r2SCAN+rVV10 predicts that Sr₂ZnAsP (space group Cmc2₁, #36) has a Sr RMS displacement per axis at 298 K of 0.105 Å, a Zn RMS displacement per axis at 298 K of 0.131 Å, an As RMS displacement per axis at 298 K of 0.099 Å and a P RMS displacement per axis at 298 K of 0.097 Å.

r2SCAN0 gives AlSiO3 (space group P-31m) a computed minimum direct energy gap of 8.37 eV and a density of 3.24 g/cm³.

MACE-MPA-0 (machine-learned potential) gives RuIn₂ (space group P4/mmm, #123) a formation energy from the elements of -0.09 eV atom⁻¹.

r2SCAN+rVV10 predicts that K6Si2OS6 (space group P21/c) (remark: has imaginary modes) has a largest imaginary phonon frequency of -36 cm^-1, a phonon cut-off frequency ν_max of 1094 cm^-1 and a highest long-wavelength LO phonon frequency ωLO of 1094 cm^-1.

vdW-DF-C09 gives pyrochlore Bi₂Ir₂O₇ a computed electronic band gap of 0.00 eV. Experimentally, it has a band gap of 0 eV (a metal, no gap).

DFT (r2SCAN) predicts that Hf₂CoSn₂ (space group C2/m, #12) has a mean Hf Bader volume of 16.1 Å^3, a mean Co Bader volume of 16.7 Å^3 and a mean Sn Bader volume of 24.6 Å^3.

DFT (r2SCAN) predicts that Sc3Pt4In (space group Pmma) has a closest Sc–Pt contact distance of 2.77 Å and a closest Pt–In contact distance of 2.87 Å.

HSE06+D3 gives Ga2TeS (space group P-3m1) (+6.75% shear strain between [1-100] and [0001]) a computed electronic band gap of 1.49 eV.

DFT (r2SCAN) predicts that amorphous Fe₆₆B₂₉C₅ alloy (remark: a learned potential made the glass) has an isochoric specific heat capacity from harmonic phonons at 100 K of 0.225 J/(g K), an isochoric specific heat capacity from harmonic phonons at 150 K of 0.337 J/(g K), an isochoric specific heat capacity from harmonic phonons at 200 K of 0.413 J/(g K), an isochoric specific heat capacity from harmonic phonons at 250 K of 0.464 J/(g K), an isochoric specific heat capacity from harmonic phonons at 300 K of 0.499 J/(g K) and an isochoric specific heat capacity from harmonic phonons at 400 K of 0.542 J/(g K).

DFT (r2SCAN) predicts that TaNiAs₂ (space group P3̄m1, #164) has a principal component of the electric field gradient at the tantalum site of -13.8 ×10²¹ V/m², a (Vxx − Vyy)/Vzz at the Ta site of 0.00, a Ta quadrupolar coupling magnitude of 1056 MHz, a highest ν_NQR(Ta) of 226 MHz, a principal component of the electric field gradient at the nickel site of -0.15 ×10²¹ V/m² and a (Vxx − Vyy)/Vzz at the Ni site of 0.00.

DFT-PBEsol gives TaIrNi (space group P6₃/mmc, #194) a bulk modulus B0 of 293 GPa.

r2SCAN+U+rVV10 gives CsLiMnCl₄ (space group P2₁/m, #11) a TN of 6.7 K, a T_ord (mean field) of 11 K, a θCW of -12 K, a magnon bandwidth W of 1.1 meV, a maximum magnon velocity of 0.59 km/s and a lowest magnon propagation speed of 0.40 km/s.

r2SCAN+rVV10 gives (H3O)HSO4 (space group P212121) an average electron effective mass of 0.52 m₀.

r2SCAN+rVV10 predicts that the (010) surface of Cs10CrO5(N3)5F (space group P1) (no spin) (remark: perhaps lowered by a distortion) has a γ_surf of 0.28 J m⁻².

r2SCAN+U gives Fe-1212 (Sr₂YCu₂FeO₇) (space group Ima2, #46) an avg. Bader charge (Sr) of 1.61 e, an avg. Bader charge (Y) of 2.24 e, an avg. Bader charge (Cu) of 1.10 e, an avg. Bader charge (Fe) of 1.73 e and an avg. Bader charge (O) of -1.34 e.

CHGNet 0.3.0 (machine-learned potential) gives Ir₃Cd₇ (space group Im3̄m, #229) ((111) biaxial strain, ε = -0.5%) an E_strain of 0.177 meV/atom and an average of the two in-plane principal stresses (tension taken as positive) of -0.287 GPa.

the RPA on the rivals' mixture (on r2SCAN's orbitals) gives Mo₃Ir (space group Pm3̄n, #223) an energy above the mixture of competing phases (RPA) of 82 meV/atom.

PET-OMat-S (machine-learned potential) predicts that Pt₈AgAu (space group P2/m, #10) has a Hill shear modulus of 45.04 GPa, an E_Hill of 126.2 GPa, a maximum zone-centre phonon frequency ω_max of the modelled cell of 193.7 cm^-1, a mixing energy relative to Pt₄Ag and Pt₄Au in the R3̄m structure of -5.144 meV/atom, a νH of 0.401 and a speed of sound (longitudinal, polycrystalline) of 3.752 km/s.

r2SCAN+rVV10 predicts that orthorhombic SrSi₆N₈ (010) on rhombohedral Al₂O₃ (0001) has a work of separation W_sep of 2.09 J m⁻², a shortest interfacial contact distance of 1.60 Å and an interface dipole barrier of 0.840 eV.

r2SCAN+rVV10 gives C₂₄H₂₂CuN₄O₈ (space group P1̄, #2) a distance to the convex hull of 179 meV/atom, a cohesive energy (E_coh) of 5.11 eV atom⁻¹ and a density of 1.65 g/cm³.

DFT (r2SCAN) gives La₆RhAu₂C (space group P2₁/c, #14) a formation energy from the elements of -0.58 eV atom⁻¹.

MACE-MPA-0 (machine-learned potential) gives Na₄CuCl₅ (space group R3m, #160) a volume of 28.3 Å^3/atom.

hybrid DFT (HSE06) predicts that Al on Hf's site in Cu2HfTe2Se (space group C2/m) has an acceptor level (0/-) above Ev of 0.02 eV and an acceptor level (0/-) below Ec of 0.86 eV.

DFT (r2SCAN) gives Cu₃Zn₂Al₈ (space group Cmmm, #65) a formation energy from the elements of -0.07 eV atom⁻¹.